Compound, Space group, experiment, Theory, V/N [Å3/atom]
NaBi2FeO6, P21, -, r²SCAN+U, 13
SrAu2Ga2, P4/nmm, -, r²SCAN, 21
BaAg2CrS4, I-42m, -, r²SCAN, 23
NbMo2, Fmmm, -, r²SCAN, 16
Co2AgZn3, Cmmm, -, r²SCAN, 13
HgAuBr4, C2/c, -, r²SCAN+rVV10, 30
NaCl-type InTe, -, volume = 29.22 Å³/atom (diffraction), optB88-vdW, 31
ordered MgAl1.5Ga0.5Te4, C2, -, PET-OMAD-S (machine-learned potential), 32